Simulation summary

In experiments on unstrained MgTiO3 (geikielite, R-3), the band gap is 3.7 eV. DD-r2SCANH predicts that ilmenite MgTiO3 (uniaxial strain ∥ [0001]: -1.5%) has a theoretical min. direct gap of 5.980 eV.
HSE06 hybrid DFT predicts that GaAl2As3 (gallium aluminum arsenide) (I-4m2) has a theoretical min. direct gap of 2.119 eV.
TASK predicts that CdAs2 (I4122) (+0.8% uniaxial strain along [001]) has a theoretical min. direct gap of 1.725 eV.
HSE06+D3 gives AgBS2 (C2/c) a theoretical min. direct gap of 3.087 eV.
evGW@r2SCAN predicts that GeS2 (P41212) has a theoretical min. direct gap of 4.261 eV.
DFT (PBEsol) gives Al2BAs3 (I-4m2) (under 8 GPa pressure) a theoretical min. direct gap of 0.717 eV.
GW (G0W0@PBEsol) predicts that MgPb2Ge2S5 (R3m) (in the MgPb2Sn2S5 lattice) has a theoretical min. direct gap of 1.174 eV.
DD-r2SCANH predicts that KAgPtF6 (potassium silver platinum fluoride) (P312) has a theoretical min. direct gap of 6.460 eV.
LDA+U gives Cs3VO4 (cesium vanadium oxide) (I-42m) a theoretical min. direct gap of 3.279 eV.
SCAN0 gives Fr4AuBr3 (francium gold bromide) (Cmmm) a theoretical min. direct gap of 4.866 eV and a median of the energy distribution of optical transitions of 10.13 eV.
When unstrained Si (phase not stated) is measured, the smallest direct gap is 3.4 eV (4.2 K, at the Γ point). HLE16 gives hexagonal diamond Si (P63/mmc) (+1.5% shear strain between [1-100] and [0001]) a theoretical min. direct gap of 1.508 eV.
HSEsol gives MgHg2Zn3Te6 (P3m1) (-1.2% biaxial strain in the (10-10) plane) a theoretical min. direct gap of 1.040 eV.
DFT (PBEsol) gives InAl4P4Sb (R3m) a theoretical min. direct gap of 0.682 eV.
In the lab, bulk BaMgBiF (LaOAgS-type (1111) tetragonal, P4/nmm) shows a band gap of 0.9 eV (powder, diffuse reflectance). HSE06 hybrid DFT gives the (100) surface of BaMgBiF (barium magnesium bismuth fluoride) (P4/nmm) (thickness t = 7.0 Å) a theoretical min. direct gap of 0.921 eV.
GW (G0W0@r2SCAN) gives Ba5AsP7 (Cm) a theoretical min. direct gap of 1.791 eV.
HSE06 hybrid DFT predicts that K4Mg2SnSi (potassium magnesium tin silicide) (Amm2) has a theoretical min. direct gap of 0.805 eV and a mh* (harmonic average over directions) of 0.883 mₑ.
In experiments on GeO2 (rutile, P42/mnm), the band gap is 4.6 eV. HSE06 hybrid DFT gives GeO2 (Cc) a theoretical min. direct gap of 5.588 eV.
TPSSh predicts that Rb2Ag2HfS4 (rubidium silver hafnium sulfide) (C222) has a theoretical min. direct gap of 3.180 eV.
DFT (PBEsol) gives Si2CN4 (Aea2) (-0.5% uniaxial strain along [010]) a theoretical min. direct gap of 4.338 eV.
HSE06+D3(BJ) gives C7H9NO2S (P1) a theoretical min. direct gap of 5.122 eV.
HSE06 hybrid DFT gives Cs2RbGaF6 (cesium rubidium gallium fluoride) (Fm-3m) a theoretical min. direct gap of 8.323 eV.
r2SCAN meta-GGA gives RbNa2Bi intermetallic (Pmmn) a theoretical min. direct gap of 0.277 eV.
HSE06 hybrid DFT gives ScWN3 (P21/m) (on the lattice of YWN3) a theoretical min. direct gap of 2.378 eV.
HSE06 hybrid DFT gives CdZnGe2As4 (I-4) a theoretical min. direct gap of 0.718 eV.